DFT (r2SCAN) gives the (10-11) face of hexagonal Ca10Pt7Si3 (calcium platinum silicide) (space group P6_3/mcm, No. 193) (terminated by a half-occupied layer of Pt, with Si, Ca, CaPt, Ca, Ca, Ca, Pt, PtSi, Pt, Ca, Ca, Ca, CaPt, Ca, Si, 2 Pt and Si beneath) a surface energy per unit area of 1.03 J/m^2. r2SCAN shifted to the HSE06 gap predicts that BiMgF6 (space group P-31c) has an ordinary refractive index at 589 nm of 1.36 and a refractive index along the c axis at 589 nm of 0.91. r2SCAN shifted to the HSE06 gap predicts that monoclinic Co1 I2 O6 (space group P2_1, No. 4) has a direct absorption edge (α = 1 μm⁻¹) of 3.81 eV, a calculated absorption onset relative to the band gap of 0.12 eV, a direct absorption edge (α = 10 μm⁻¹) of 5.32 eV, a coefficient of direct absorption for 589 nm light of 0.00 per μm and an ideal solar cell efficiency for a 0.5 μm thick absorber with direct absorption only of 0.3 %. DFT (r2SCAN) predicts that hexagonal As1 B2 Ba2 F18 H3 (space group P6_3/mmc, No. 194) has a band gap pressure coefficient of -48.4 meV/GPa, a calculated dE_g/d ln V of 1.36 eV, a calculated V(∂E_g^dir/∂V) of 1.36 eV and a bulk modulus under hydrostatic loading of 28.2 GPa. hybrid DFT (HSE06) predicts that sodalite-type Li4Be3(AsO4)3Cl has a calculated bandgap energy of 6.60 eV. hybrid DFT (HSE06) gives TaWTeSe3 (space group Pm) a calculated bandgap in the monolayer limit of 0.62 eV. DFT (r2SCAN) gives tetragonal Y2AgGe2 (yttrium silver germanide) (space group P4/mbm, No. 127) a plasma energy ħω_p of 3.65 eV, a Fermi velocity v_F (rms) of 4.78 ×10⁵ m/s, a bulk resistivity × electron mean free path of 19.2 ×10⁻¹⁶ Ω m², a smallest principal plasma frequency of 3.35 eV, a ħω_p (max) of 3.80 eV and a product of resistivity and electron mean free path along the most favourable axis of 19.2 ×10⁻¹⁶ Ω m². DFT (r2SCAN) gives hexagonal B1 Ge3 V5 (space group P6_3/mcm, No. 193) a V 3d PDOS per atom integrated over occupied states of 4.0, a vanadium 3d band centre (filled states only, Fermi level at zero) of -2.22 eV, a Ge 4s PDOS per atom integrated over occupied states of 1.3, a germanium 4s band centre (filled states only, Fermi level at zero) of -9.74 eV, a Ge 4p PDOS per atom integrated over occupied states of 3.0 and a germanium 4p band centre (filled states only, Fermi level at zero) of -3.96 eV. DFT (r2SCAN) gives tetragonal Ge2 N1 Sc4 (space group I4/mmm, No. 139) a bulk elastic modulus of 105 GPa. DFT (r2SCAN) predicts that rhombohedral ordered Ba3.5Ca0.5IrO6 (space group R32, No. 155) has a F_vib(50 K) of 46 meV per atom, a F_vib(100 K) of 43 meV per atom, a F_vib(200 K) of 28 meV per atom, a F_vib(298 K) of 4 meV per atom, a F_vib(600 K) of -109 meV per atom and a F_vib(1000 K) of -317 meV per atom. r2SCAN with HSE06 band edges gives a vacancy on the Mg sublattice in rhombohedral Sr3MgPtO6 (strontium magnesium platinum oxide) (space group R-3c, No. 167) a transition level ε(0/-) measured from the VBM of 1.04 eV, a transition level ε(0/-) measured down from the CBM of 3.45 eV, a transition level ε(-/2-) measured from the VBM of 1.57 eV and a transition level ε(-/2-) measured down from the CBM of 2.92 eV. DFT (r2SCAN) gives Rb3TaCl2F6 (space group C2/m) a hole effective mass along the b axis of 5.1 m0 and a hole eff. mass (c direction) of 5.3 m0. DFT (r2SCAN) predicts that Sr12Cu6In (space group Im-3) has a ⟨q_Bader⟩(Sr) of 1.08 e, a ⟨q_Bader⟩(Cu) of -1.51 e and a ⟨q_Bader⟩(In) of -2.75 e. Experimentally, HfPt3 (P63/mmc) has a volume of 15.83 Å³/atom (diffraction). DFT (r2SCAN) predicts that D024 HfPt3 (space group P6_3/mmc, No. 194) has a volume of 16.1 Å3/atom. DFT (r2SCAN) predicts that LaTaO4 (space group Cmc21) has a formation enthalpy of -3.52 eV atom⁻¹. r2SCAN+rVV10 predicts that monoclinic Ca6Bi3P (calcium bismuth phosphide) (space group P2_1/c, No. 14) has a main component V_zz of the EFG tensor at P of 1.50 ×10²¹ V/m² and a P quadrupolar asymmetry parameter η_Q of 0.99. r2SCAN+rVV10 predicts that monoclinic CuPdTe4 (copper palladium telluride) (space group P2/m, No. 10) has a product of resistivity and electron mean free path along the least favourable axis of 30.2 ×10⁻¹⁶ Ω m². r2SCAN+rVV10 gives hole self-trapping in r-BS (space group R-3m, No. 166) (remark: no self-trapped carrier was found) a self-trapping energy of 0.00 eV. r2SCAN+rVV10 gives monoclinic C7H4F2O2 (space group P2_1/c, No. 14) a volume of 9.9 Å3/atom. r2SCAN+U gives monoclinic Cl2 I4 Np1 Rb2 (space group C2/m, No. 12) a magnitude of the I quadrupole coupling constant of 290 MHz, a max. NQR freq. (I) of 83.8 MHz, a main component V_zz of the EFG tensor at Cl of 4.87 ×10²¹ V/m², a Cl quadrupolar asymmetry parameter η_Q of 0.42, a magnitude of the Cl quadrupole coupling constant of 9.63 MHz and a max. NQR freq. (Cl) of 4.95 MHz. r2SCAN+rVV10 with HSE06 band edges predicts that a substitutional Ni impurity at the W site in hexagonal ordered W0.5Mo0.5Se2 (space group P-6m2, No. 187) (at the chemical potential limit most favorable to the defect) (remark: further charges may be stable) has an E_form at the VBM (q = +2) of 2.53 eV, an E_form at the VBM (q = +1) of 2.21 eV, an E_form at the VBM (q = 0) of 2.41 eV and an E_form at the VBM (q = -1) of 3.14 eV. DFT (r2SCAN) predicts that cubic Mg-Ti-Ir-Ga compound MgTiIrGa (space group F-43m, No. 216) (at 600 kelvin) has a cubic anharmonic force as a percentage of the harmonic force at classical thermal displacements of 18, a percentage of the inverse lifetime of heat-carrying phonons due to four-phonon collisions of 9 and a wave-like tunneling share of κ_L in percent of 6. DFT (r2SCAN) predicts that monoclinic Ca-Pt-Bi compound Ca2Pt2Bi (space group C2/c, No. 15) has an elastic stiffness constant C11 of 116 GPa, an elastic stiffness constant C12 of 57.7 GPa, an elastic stiffness constant C13 of 57.9 GPa, an elastic stiffness constant C22 of 103 GPa, an elastic stiffness constant C23 of 59.3 GPa and an elastic stiffness constant C33 of 108 GPa. DFT (r2SCAN) gives a neutral vacancy on the N sublattice in rhombohedral AcNpN3 (actinium neptunium nitride) (space group R-3c, No. 167) (under nitrogen-rich conditions) a formation energy before relaxation of 2.57 eV.